Experimental results

CsLu2Cu3Se5 (Cmcm, 44 atoms per cell, diffraction) was studied experimentally, and its volume of the unit cell equals 1019 Å³.
As measured, BaSm2S4 (Pnma, Z = 4, diffraction) is found to have a volume of the unit cell of 743.5 Å³.
Nb3In (Pm-3n, 8 atoms per cell, diffraction) was studied experimentally, and its volume of the unit cell equals 149.1 Å³.
As measured, FeS2 (pyrite, Pa-3, Z = 4) is found to have a volume of the unit cell of 159 Å³.
As measured, Nd2Te4O11 (C2/c, 68 atoms per cell, diffraction) is found to have a volume of the unit cell of 1033 Å³.
CsNdTe2 (R-3m, hexagonal axes, Z = 3, single crystal, single-crystal X-ray diffraction) was studied experimentally, and its volume of the unit cell equals 489.3 Å³.
LaTe (rock-salt, Fm-3m, 8 atoms per cell) was studied experimentally, and its volume of the unit cell equals 263.4 Å³.
BaMnO3 (P63/mmc, 10 atoms per cell, 295 K, powder X-ray diffraction) was studied experimentally, and its volume of the unit cell equals 135.5 Å³.
As measured, Ag3AsO4 (cubic (H2_1), P-43n, 16 atoms per cell) is found to have a volume of the unit cell of 229.2 Å³.
Al2SiO5 (Pnnm, 32 atoms per cell, diffraction) was studied experimentally, and its volume of the unit cell equals 340.9 Å³.
GaH3NF3 (Aem2, Z = 4, diffraction) was studied experimentally, and its volume of the unit cell equals 292.6 Å³.
Fe5B2P (tetragonal, I4/mcm, 32 atoms per cell) was studied experimentally, and its volume of the unit cell equals 312.1 Å³.
La (α, hexagonal, P63/mmc, 4 atoms per cell) was studied experimentally, and its volume of the unit cell equals 149.6 Å³.
RhO2 (rutile, P42/mnm, Z = 2) was studied experimentally, and its volume of the unit cell equals 62.16 Å³.
As measured, LaFe4As12 (filled skutterudite, Im-3, Z = 2) is found to have a volume of the unit cell of 577 Å³.
As measured, CBr3F (Pnma, Z = 4, 1.5 K, powder neutron diffraction) is found to have a volume of the unit cell of 510 Å³.
Ni3Se4 (trüstedite, Fd-3m, Z = 8) was studied experimentally, and its volume of the unit cell equals 982.1 Å³.
As measured, KInTe2 (I4/mcm, Z = 4, diffraction) is found to have a volume of the unit cell of 536.4 Å³.
As measured, GdPS (Pnma, Z = 8, diffraction) is found to have a volume of the unit cell of 485.5 Å³.
Fe (bcc, Im-3m, 2 atoms per cell, powder XRD) was studied experimentally, and its volume of the unit cell equals 23.54 Å³.
As measured, InSb (F-43m, Z = 4, diffraction) is found to have a volume of the unit cell of 271.9 Å³.
As measured, BaTiS3 (P63/mmc, 10 atoms per cell, diffraction) is found to have a volume of the unit cell of 229.2 Å³.
Na2MgSn (P63/mmc, Z = 2, single crystal, single-crystal X-ray diffraction) was studied experimentally, and its volume of the unit cell equals 222.8 Å³.
As measured, Cs3CoCl5 (I4/mcm, Z = 4, diffraction) is found to have a volume of the unit cell of 1187 Å³.
As measured, Ag2MoI4O14 (C2/c, Z = 4, 293 K, diffraction) is found to have a volume of the unit cell of 1243 Å³.
As measured, EuPt2 (Fd-3m, Z = 8, diffraction) is found to have a volume of the unit cell of 446.1 Å³.
As measured, H6C3I3N2 (R3c, hexagonal axes, Z = 12, 295 K, diffraction) is found to have a volume of the unit cell of 2770 Å³.
SrRu4As12 (filled skutterudite, Im-3, Z = 2) was studied experimentally, and its volume of the unit cell equals 618.7 Å³.
UVO5 (Pbcm, 28 atoms per cell, diffraction) was studied experimentally, and its volume of the unit cell equals 367.4 Å³.
FeAl (body-centred cubic, Pm-3m, 2 atoms per cell) was studied experimentally, and its volume of the unit cell equals 24.72 Å³.
YNi2B2C (body-centered tetragonal, I4/mmm, Z = 2, single crystal, x-ray diffraction) was studied experimentally, and its volume of the unit cell equals 131.7 Å³.
YBa2Cu3O6 (tetragonal, P4/mmm, Z = 1) was studied experimentally, and its volume of the unit cell equals 175.6 Å³.